Simulation summary

GeSbSc$_4$Se$_2$ [P2/m] by r2SCAN -> perceptual lightness L* 70, a* 0.00, b* coordinate in CIELAB colour space 4, C*$_{ab}$ 4
MoCrAl2B2 [Amm2] by r2SCAN -> theoretical energy band gap 0.0 eV
Mg2TeSe [Cm] by r2SCAN+rVV10 and r2SCAN -> frequency of the most intense IR-active phonon 260 cm⁻¹, intensity of the strongest infrared line 296 km/mol, combined IR intensity of all vibrational modes 1104 km/mol, wavenumber of the highest-lying longitudinal polar phonon 322 cm⁻¹
CaF$_3$Na [Pnma] by r2SCAN -> Ca quadrupolar coupling constant C$_Q$ (absolute value) 1.69 MHz, highest Ca NQR frequency 0.360 MHz
Cl$_8$MnPb$_2$Tl [P2/m] by HSE06 -> magnitude of the largest Mn magnetic moment within atomic spheres 4.49 Bohr magnetons, magnitude of the largest Tl magnetic moment within atomic spheres 0.28 Bohr magnetons
BiScTe$_3$ [R3m] by HSE06 with spin–orbit coupling -> intrinsic Seebeck coefficient along the a axis at 600 K -15 μV/K, intrinsic Seebeck coefficient along the a axis at 900 K -3 μV/K, undoped c-axis Seebeck coefficient at 300 K 100 μV/K, undoped c-axis Seebeck coefficient at 600 K 142 μV/K, undoped c-axis Seebeck coefficient at 900 K 164 μV/K
V3PdC [C2/m] by r2SCAN -> volume 12 A^3/atom
alpha-V2O5 [Pmmn] by r2SCAN -> unit-cell edge length a 3.541 Å, unit-cell edge length b 11.520 Å, c 4.374 Å [measured: a = 11.512, b = 4.371, c = 3.564 Å (alpha, orthorhombic layered, Pmnm setting, X-ray diffraction, on the paper's own axes)]
Al$_2$Cu$_2$STe$_3$ [C2], tellurium vacancy defect, crystallographic site 2a located at 0, 0.73, 0 by r2SCAN+rVV10 with HSE06 band edges (remark: further charges may be stable) -> (2+/0) transition level above the valence band 0.48 eV, (2+/0) transition level below the conduction band 1.58 eV, (0/1-) acceptor level above the valence band 1.15 eV, (0/1-) acceptor level below the conduction band 0.91 eV, (1-/2-) double acceptor level above the valence band 1.64 eV, (1-/2-) double acceptor level below the conduction band 0.42 eV
Ca$_4$In$_6$O$_{13}$ [Iba2] by HSE06 -> HSE06 Fermi surface complexity factor for electrons 1, minimum eigenvalue of the electron effective mass tensor at the HSE06 level 0.34 mₑ, HSE06 electron effective mass along the heaviest direction 0.40 mₑ, smallest HSE06-calculated vertical energy difference between the electron band and the next band near the CB edge 1.63 eV, assured electron complexity factor (HSE06) 1, assured conduction-band density of states effective mass at the HSE06 level 0.35 mₑ
RaNiIO6 [P312] by r2SCAN -> 11 component of the elastic stiffness tensor in Voigt notation 176 GPa, 12 component of the elastic stiffness tensor in Voigt notation 79.5 GPa, 13 component of the elastic stiffness tensor in Voigt notation 54.0 GPa, 33 component of the elastic stiffness tensor in Voigt notation 134 GPa, 44 component of the elastic stiffness tensor in Voigt notation 35.7 GPa, 15 component of the elastic stiffness tensor in Voigt notation -16.9 GPa
LiLuO$_8$W$_2$ [P2/c], T = 300 K by r2SCAN -> phonon frequency at which cumulative κ$_{lat}$ reaches 50% of the total 55 cm⁻¹, phonon frequency at which cumulative κ$_{lat}$ reaches 90% of the total 295 cm⁻¹
AuCuSn$_3$ [P$\bar{1}$] by r2SCAN -> volume-normalized absorption cross section of a small nanosphere in water (400–700 nm) 9.1 μm²/μm³, volume-normalized absorption cross section of a small nanosphere in water (700–1350 nm) 1.6 μm²/μm³
Fe$_6$IrRh [P4/mmm] by r2SCAN with spin–orbit coupling -> total spin magnetisation (μ₀M_spin) 2.20 T
Cs$_3$La$_2$PuSe$_6$ [C2/m] by r2SCAN+rVV10 -> V$_{zz}$(La) 5.07 ×10²¹ V/m², La quadrupolar asymmetry parameter η$_Q$ 0.01, La quadrupolar coupling constant C$_Q$ (absolute value) 25.2 MHz, highest La NQR frequency 5.41 MHz
Ga$_6$PtSr [P4/mmm], neutral gallium-on-platinum antisite, periodic cell with 32 atoms by MGGAC (remark: doubtful) -> electronic DOS in a window of about ±0.4 eV centered on the Fermi energy 0.239 states/eV per atom